Calculated properties

LaSc2S4Br (P4/mmm)
functional: GGA-PBE
harmonic mean of the directional hole effective masses: 0.623 m₀
arithmetic mean of the Voigt and Reuss shear moduli: 15.31 GPa
Young's modulus E in the Hill approximation: 41.99 GPa
C11: 87.50 GPa
C12: 58.59 GPa

CsBaSb (Pnma)
functional: a fit to the RPA's screening (on r2SCAN's bands)
inverse screening length: 1.08 Å⁻¹

uranium tantalum silicide UTa₅Si₃ (Fmmm, No. 69)
functional: GGA-PBE
volumetric mass density: 13.38 g/cm^3
ΔE vs. competing phases: 52 meV/atom
crystal binding energy relative to isolated atoms: 7.23 eV/atom
D(E_F): 0.83 per eV per atom

MgMoN2 (P63/mmc), +1% biaxial strain in the (0001) plane
functional: HSE06@PBE
calculated lowest direct band-gap energy E_dir: 2.256 eV

ordered Ga₀.₅Al₀.₅N (P3m1, No. 156)
functional: GGA-PBE
electron band mass: 0.23 m₀

GeTiO4 (P312), -1% biaxial strain in the (0001) plane
functional: SevenNet-l3i5 (machine-learned potential)
volume: 22.0 Å³/atom

WC-type MoP, at 6 GPa
functional: GGA-PBE
volume: 14.2 Å³/atom
experimental value: MoP (P-6m2) at ambient pressure: volume 14.35 Å³/atom (diffraction)

Ga2PSb (R-3m)
functional: DFT-LDA
volume: 19.3 Å³/atom

rubidium cobalt chloride RbCoCl₃ (Pm-3m, No. 221)
functional: HSE
calculated direct band gap: 3.97 eV
volumetric mass density: 3.42 g/cm^3

intermetallic PdPtCuGa (P4/nmm, No. 129)
functional: r²SCAN
total magnetic moment per atom: 0.00 μ_B/atom

CdI2-type HfSe₂, atomically thin sheet, 4 layers
functional: PBE+D3(BJ)
energy of cleavage: 0.46 J m⁻²

Na₃SbS₄ (I-42m, No. 121)
functional: r²SCAN
volumetric mass density: 2.31 g/cm^3
crystal binding energy relative to isolated atoms: 3.10 eV/atom

delafossite CuGaO₂, -1% biaxial strain in the (0001) plane
functional: GGA-PBEsol
remark: doubtful
κ_L,c(300 K): 45.57 W/(m·K)

TiNi6Sb (P4/mmm)
functional: r²SCAN
total magnetic moment per atom: 0.00 μ_B/atom

intermetallic CsPt₂Bi₂ (P6₃/mmc, No. 194)
functional: r²SCAN
total magnetic moment per atom: 0.00 μ_B/atom

thallium niobium sulfide Tl₃NbS₄ (I-43m, No. 217)
functional: r2SCAN with spin-orbit coupling
r²SCAN spin-splitting energy ΔE at the VBM: 2 meV
Rashba spin-orbit coupling strength at the top of the valence band in r2SCAN: 0.13 eV Å
r2SCAN share of the spin texture along one axis near the VBM: 100 %
overall single-axis fraction of the VBM spin texture (r2SCAN): 33 %

LaYSc2O6 (Pmc21)
functional: r²SCAN
volume: 12.8 Å³/atom

sodium lutetium tungsten oxide Na₅LuW₄O₁₆ (I4₁/a, No. 88)
functional: r²SCAN
total (electronic + ionic) dielectric constant: 7.4

KTcO(PO₄) (Pnma, No. 62)
functional: r²SCAN
calculated electronic band gap: 1.42 eV

barium tin nitride BaSnN₂ (P6₃/mmc, No. 194)
functional: r²SCAN
total magnetic moment per atom: 0.00 μ_B/atom

intermetallic Zr₂Nb₃Al (P6₃/mmc, No. 194)
functional: r²SCAN
remark: the magnetic order is undecided
site magnetic moment (max.): 0.12 Bohr magnetons
magnetization: 0.05 T
abs((N_↑ − N_↓)/(N_↑ + N_↓)) at E_F: 6 %
FM stabilisation energy against the most favourable competing order: 1 meV per magnetic atom

Ba4CaTc3O12 (R-3m), double counting: following, kelvin: 600
functional: PBEsol+DMFT at 600 K, paramagnetic
E_g (DMFT, paramagnetic): 0.0 eV
largest persistent on-site moment along one axis in the paramagnetic DMFT solution: 1.8 Bohr magnetons
largest instantaneous local magnetic moment along one axis from DMFT: 2.28 Bohr magnetons

Rh, (001) surface slab, about 12 Å thick, with Pt for the outermost Rh
functional: GGA-PBE
DOS within ~0.2 eV of E_F: 1.602 states/eV per atom

TiNbSn (Pnma), element: Sn
functional: PBEsol, harmonic
lowest Γ-point optical phonon frequency (PBEsol, negative if imaginary): 86 cm-1
GGA-PBEsol frequency of the top Gamma-point phonon excluding the LO shift: 257 cm-1
lowest phonon frequency at cell-doubling q-points (PBEsol, negative if imaginary): 53 cm-1
PBEsol frequency of the most unstable phonon mode (negative, or 0 if no mode is unstable): 0 cm-1
upper edge of the PBEsol phonon spectrum: 273 cm-1
PBEsol mean phonon frequency ⟨ω⟩: 180 cm-1